{"formula": "EuAuSb", "sg": "P63/mmc", "xc": "HSE06+D3", "lattice parameter a [Å]": 4.647, "c [Å]": 8.132, "measured": "a = 4.669, c = 8.486 Å"}
{"formula": "tin(II) bromide", "sg": "C2/m, #12", "case": "uniaxial [100] strain of +0.75%", "xc": "r2SCAN+rVV10", "lattice parameter a [Å]": 13.25, "unit cell dimension b [Å]": 4.256, "c [Å]": 9.984, "theoretical density [g/cc]": 4.931, "average distance from each atom to its closest neighbor [Å]": 2.887, "shortest Sn–neighbor distance in the first coordination shell [Å]": 2.798, "measured": "unstrained SnBr2 (Pnma): density 4.92 g/cm³"}
{"formula": "CaNi2Zn3", "sg": "P6/mmm, #191", "case": "point defect Sn_Zn (site 1 of 2), Sn doping level: 11.1%", "xc": "r2SCAN meta-GGA", "lattice parameter a [Å]": 9.011, "c [Å]": 4.065, "average of the 8 shortest interatomic distances from the doping site [Å]": 2.718, "change in average atomic volume [%]": 3.126}